DFT results

PBEsol+DMFT predicts that Ti3S4Te2 (C2/m) has a Sommerfeld coefficient of 6.741 mJ/(mol K²).
r2SCAN+rVV10 predicts that BaSr3Pd2 (C2/m) has a hull distance of 22 meV per atom, a cohesive energy (E_coh) of 3.24 eV atom⁻¹, an electronic DOS g(E_F) of 0.43 per eV per atom, an unenhanced Sommerfeld coefficient γ of 6.12 mJ/(mol K²) and a mass density of 4.50 g/cm^3.
DFT-r2SCAN gives LaYRu₂Ga₂ (P-3m1) a hull distance of 116 meV per atom, a cohesive energy (E_coh) of 4.88 eV atom⁻¹, an electronic DOS g(E_F) of 0.61 per eV per atom, an unenhanced Sommerfeld coefficient γ of 8.58 mJ/(mol K²) and a mass density of 7.53 g/cm^3.
DFT-r2SCAN predicts that La6Co2Sb (Immm) has a hull distance of 127 meV per atom, a cohesive energy (E_coh) of 4.23 eV atom⁻¹, an electronic DOS g(E_F) of 0.83 per eV per atom, an unenhanced Sommerfeld coefficient γ of 17.55 mJ/(mol K²), a mass density of 6.70 g/cm^3 and a DFT+SOC formation energy of -0.279 eV atom⁻¹.
DFT-r2SCAN gives AgCuRuO₄ (Imma) a hull distance of 33 meV per atom, a cohesive energy (E_coh) of 4.26 eV atom⁻¹, an electronic DOS g(E_F) of 0.02 per eV per atom, an unenhanced Sommerfeld coefficient γ of 0.35 mJ/(mol K²) and a mass density of 6.60 g/cm^3.
DFT-r2SCAN gives MgSO₄ (Pmn2₁) a lowest zone-center optical phonon frequency (negative if imaginary) of 171.1 cm⁻¹, a linear CTE α_avg (300 K) of 10.55 10⁻⁶/K, a Gruneisen gamma at 300 K of 1.099, a heat capacity at 300 K under constant pressure of 95.82 J/(mol K) and a standard entropy at 298.15 K of 86.64 J/(mol K). Experiment gives MgSO4 (Cmcm) a linear thermal expansion coefficient of 12.5 10⁻⁶/K (300 K, neutron powder diffraction). Experiment gives MgSO4 (orthorhombic) a standard entropy of 91.6 J/(mol K) (298 K). Experiment gives MgSO4 (phase not stated) a heat capacity of 23.06 cal/(mol K) (298 K).
r2SCAN+rVV10 gives amorphous Si₀.₆₁Al₀.₁₅Zr₀.₁₃B₀.₁₁OxNy (N/(N+O) = 0.45) (remark: a learned potential made the glass) a phonon entropy at 300 K of 1.53 k_B per atom and a ZPVE of 103 meV per atom.
DFT-r2SCAN gives Ta4W2Al3C3 (C2/c) a hull distance of 87 meV per atom, a cohesive energy (E_coh) of 7.19 eV atom⁻¹, an electronic DOS g(E_F) of 0.30 per eV per atom, an unenhanced Sommerfeld coefficient γ of 8.4 mJ/(mol K²), a mass density of 12.07 g/cm^3 and a DFT+SOC formation energy of -0.399 eV atom⁻¹.
DFT-r2SCAN gives TiNbGa6 (P4/mmm) a hull distance of 0.0 meV per atom, a cohesive energy (E_coh) of 3.90 eV atom⁻¹, an electronic DOS g(E_F) of 0.20 per eV per atom, an unenhanced Sommerfeld coefficient γ of 3.84 mJ/(mol K²) and a mass density of 7.46 g/cm^3.
DFT-r2SCAN gives KAlAs2O7 (P-1) an isochoric molar heat capacity at 50 K of 33 J/(mol K), an isochoric molar heat capacity at 100 K of 84 J/(mol K), an isochoric molar heat capacity at 200 K of 154 J/(mol K), an isochoric molar heat capacity at 298 K of 195 J/(mol K), an isochoric molar heat capacity at 600 K of 246 J/(mol K) and an isochoric molar heat capacity at 1000 K of 263 J/(mol K).
PBEsol+DMFT predicts that Ir₂NiCuAl₄ (Cmmm) has a Sommerfeld coefficient of 4.928 mJ/(mol K²).
r2SCAN+U gives SrCaFeSnO6 (F-43m) a hull distance of 118 meV per atom, an electronic DOS g(E_F) of 0.14 per eV per atom, an unenhanced Sommerfeld coefficient γ of 3.3 mJ/(mol K²), a mass density of 5.43 g/cm^3 and a DFT+SOC formation energy of -2.292 eV atom⁻¹.